DFT-PBEsol run on gold (Au) finished: mean linear expansion coefficient α at 300 K = 14.55 ×10⁻⁶ K⁻¹, mode-averaged Grüneisen parameter at T = 300 K = 3.170, heat capacity at 300 K under constant pressure = 25.72 J/(mol K), entropy at 298.15 K = 48.00 J/(mol K); vs experiment: linear thermal expansion coefficient 14 10⁻⁶/K (fcc, 298 K), Grüneisen parameter 3.1 (close-packed), heat capacity 25.6 J/(mol K) (fcc, 293 K), standard entropy 11.4 cal/(mol K) (298 K, third-law calorimetry)
r²SCAN+rVV10, harmonic, at constant volume run on TcRhSb2 (Pmn2_1), element: Sb finished: harmonic heat capacity CV at 298 K (r2SCAN) = 94.4 J/(mol K)
PBEsol, harmonic run on Mg2Co5SiB2 (P4/mbm) finished: ratio of upper to lower edge frequency of the lowest phonon band gap (PBEsol, 1 if no gap) = 1.15, ZPE (PBEsol) = 59.5 meV per atom, vibrational contribution to the entropy at T = 298 K from DFT-PBEsol = 193 J/(mol K)
a learned potential, quasi-harmonic to first order, at constant pressure, on a structure that the potential relaxed and DFT didn't run on LuYCo4 (F-43m) finished: Cp at 300 K (MLIP) = 145.2 J/(mol K)
DFT-PBEsol run on antifluorite dipotassium monosulfide (K2S) finished: mean linear expansion coefficient α at 300 K = 26.74 ×10⁻⁶ K⁻¹, mode-averaged Grüneisen parameter at T = 300 K = 1.331, heat capacity at 300 K under constant pressure = 74.67 J/(mol K), entropy at 298.15 K = 118.26 J/(mol K); vs experiment: heat capacity 74.68 J/(mol K) (298.15 K)
DFT-PBEsol run on aluminium nitride (AlN) finished: mean linear expansion coefficient α at 300 K = 2.983 ×10⁻⁶ K⁻¹, mode-averaged Grüneisen parameter at T = 300 K = 0.746, heat capacity at 300 K under constant pressure = 30.56 J/(mol K), entropy at 298.15 K = 20.84 J/(mol K); vs experiment: linear thermal expansion coefficient 4.6 10⁻⁶/K (98% AlN ceramic), heat capacity 29.2 J/(mol K), standard entropy 4.804 cal/(mol K) (single crystal, 298.15 K, low-temperature calorimetry)
DFT-PBEsol run on CsRb3Cl4 (Pm-3m) finished: mean linear expansion coefficient α at 300 K = 37.64 ×10⁻⁶ K⁻¹, mode-averaged Grüneisen parameter at T = 300 K = 1.638, heat capacity at 300 K under constant pressure = 207.20 J/(mol K), entropy at 298.15 K = 394.96 J/(mol K)
PET-OMAD-S (machine-learned potential) run on C15 HfMo2 finished: lowest optical phonon frequency at Γ (imaginary shown as negative) = 130.8 cm-1, mean linear expansion coefficient α at 300 K = 5.085 ×10⁻⁶ K⁻¹, mode-averaged Grüneisen parameter at T = 300 K = 1.247, heat capacity at 300 K under constant pressure = 71.31 J/(mol K), entropy at 298.15 K = 102.63 J/(mol K)
a learned potential, harmonic, on a structure that the potential relaxed and DFT didn't run on Sc2Zr5Ir3 (P4/mbm), element: Sc finished: MLIP ratio of the top to the bottom of the first phonon gap (1 if gapless) = 1, zero-point energy from a machine-learned potential = 26.7 meV per atom, vibrational entropy at 298 K from a machine-learning potential = 366 J/(mol K), average vibrational frequency of Sc from a machine-learning potential = 160 cm-1, rms displacement of Sc along one axis at 298 K from a machine-learned potential = 0.093 Å
DFT-PBEsol run on 2H-copper indium oxide (CuInO2) (P6_3/mmc) finished: lowest optical phonon frequency at Γ (imaginary shown as negative) = 36.38 cm-1, mean linear expansion coefficient α at 300 K = 3.860 ×10⁻⁶ K⁻¹, CTE perpendicular to c at 300 K = 4.703 ×10⁻⁶ K⁻¹, mode-averaged Grüneisen parameter at T = 300 K = 0.603, heat capacity at 300 K under constant pressure = 80.84 J/(mol K), entropy at 298.15 K = 98.36 J/(mol K)
PBEsol, harmonic run on Tl2DyCuSe3 (R3m), element: Cu finished: ratio of upper to lower edge frequency of the lowest phonon band gap (PBEsol, 1 if no gap) = 1, ZPE (PBEsol) = 18.4 meV per atom, vibrational contribution to the entropy at T = 298 K from DFT-PBEsol = 336.7 J/(mol K), harmonic Cv(298 K) from PBEsol = 170.1 J/(mol K), phonon band centre of the Cu sublattice (DFT-PBEsol) = 123 cm-1, DFT-PBEsol per-axis ⟨u²⟩^(1/2) of Cu at T = 298 K = 0.136 Å
PBEsol, quasi-harmonic to first order, at constant pressure, with the electrons' part, if any run on LiGe (I4_1/a) finished: Cp at 300 K (PBEsol) = 46.8 J/(mol K)
PBEsol with the coupling to phonons run on α-titanium aluminium carbide 312 finished: electronic heat capacity coefficient γel = 5.32 mJ/(mol K²); vs experiment: Sommerfeld coefficient 4.5 mJ/(mol K²) (MAX phase, low-temperature heat capacity)
PBEsol+DMFT at 600 K with a fixed double counting, paramagnetic run on trogtalite (cobalt diselenide) finished: DMFT-calculated electronic gap of the paramagnet = 0.0 eV, effective mass enhancement from dynamical mean-field theory = 2.5, DMFT Sommerfeld coefficient Cel/T per formula unit = 17.3 mJ/(mol K²), maximum root-mean-square z component of the instantaneous local moment in DMFT = 1.52 μ_B, maximum persistent local moment μ_loc (one Cartesian component, paramagnetic DMFT) = 0.7 μ_B; vs experiment: band gap 0 eV (a metal, no gap), Sommerfeld coefficient 18 mJ/(mol K²) (from the heat capacity, on a single crystal)
r²SCAN, harmonic, at constant volume run on Sm3SbO7 (Amm2) finished: harmonic heat capacity CV at 298 K (r2SCAN) = 218 J/(mol K)
r²SCAN, harmonic, at constant volume run on Pb2Sm2O7 (Fd-3m), element: Sm finished: harmonic heat capacity CV at 298 K (r2SCAN) = 226 J/(mol K)
PBEsol+DMFT at 600 K with a fixed double counting, paramagnetic run on tricobalt boride (Pnma), double counting: fixed, kelvin: 600 finished: DMFT-calculated electronic gap of the paramagnet = 0.0 eV, effective mass enhancement from dynamical mean-field theory = 1.9, DMFT Sommerfeld coefficient Cel/T per formula unit = 40.7 mJ/(mol K²), maximum persistent local moment μ_loc (one Cartesian component, paramagnetic DMFT) = 0.5 μ_B, maximum root-mean-square z component of the instantaneous local moment in DMFT = 1.53 μ_B; vs experiment: Co3B (Pnma): band gap 0 eV (a metal, no gap), Sommerfeld coefficient 21.148 mJ/(mol K²)
DFT-PBEsol run on zinc-blende boron nitride (BN), at 5 GPa finished: mean linear expansion coefficient α at 300 K = 1.502 ×10⁻⁶ K⁻¹, mode-averaged Grüneisen parameter at T = 300 K = 0.804, heat capacity at 300 K under constant pressure = 15.888 J/(mol K), entropy at 298.15 K = 6.556 J/(mol K); vs experiment: BN (F-43m) at ambient pressure: linear thermal expansion coefficient 1.15 10⁻⁶/K (300 K, handbook value); BN (c-BN, cubic, F-43m) at ambient pressure: heat capacity 15.79 J/(mol K) (298.15 K, adiabatic calorimetry); BN (hexagonal, P63/mmc) at ambient pressure: standard entropy 14.8 J/(mol K) (298 K)
PET-OMat, harmonic (on a structure that the potential relaxed and DFT didn't) run on Cs2MnF5 (Cmc21) finished: MLIP ratio of the top to the bottom of the first phonon gap (1 if gapless) = 1.13, zero-point energy from a machine-learned potential = 37.1 meV per atom, vibrational entropy at 298 K from a machine-learning potential = 284.8 J/(mol K), constant-volume heat capacity CV at 298 K (MLIP, harmonic approximation) = 179.2 J/(mol K)
PBEsol, harmonic run on Pd2Be (I4/mmm), element: Be finished: ratio of upper to lower edge frequency of the lowest phonon band gap (PBEsol, 1 if no gap) = 1.75, ZPE (PBEsol) = 43.4 meV per atom, vibrational contribution to the entropy at T = 298 K from DFT-PBEsol = 82.2 J/(mol K), harmonic Cv(298 K) from PBEsol = 66.0 J/(mol K), phonon band centre of the Be sublattice (DFT-PBEsol) = 396 cm-1, DFT-PBEsol per-axis ⟨u²⟩^(1/2) of Be at T = 298 K = 0.091 Å
DFT-PBEsol run on geikielite (MgTiO3) (R-3) finished: lowest optical phonon frequency at Γ (imaginary shown as negative) = 223.6 cm-1, mean linear expansion coefficient α at 300 K = 8.062 ×10⁻⁶ K⁻¹, mode-averaged Grüneisen parameter at T = 300 K = 1.390, heat capacity at 300 K under constant pressure = 92.90 J/(mol K), entropy at 298.15 K = 75.10 J/(mol K); vs experiment: linear thermal expansion coefficient 9.2 10⁻⁶/K (313 to 673 K, commercial dielectric ceramic grade), heat capacity 91.9 J/(mol K) (298 K), standard entropy 74.6 J/(mol K) (298.15 K, evaluated table of thermochemical data)
PBEsol, harmonic run on aluminium diboride (AlB2) (P6/mmm) finished: ratio of upper to lower edge frequency of the lowest phonon band gap (PBEsol, 1 if no gap) = 1, ZPE (PBEsol) = 93.4 meV per atom, vibrational contribution to the entropy at T = 298 K from DFT-PBEsol = 36.3 J/(mol K); vs experiment: standard entropy 34.73 J/(mol K) (298.15 K)
r²SCAN, harmonic, at constant volume run on ScPdSn (P-62c), element: Sn finished: harmonic heat capacity CV at 298 K (r2SCAN) = 71.7 J/(mol K)
PBEsol, quasi-harmonic to first order, at constant pressure, with the electrons' part, if any run on LaCuSi (P6_3/mmc) finished: Cp at 300 K (PBEsol) = 72.6 J/(mol K)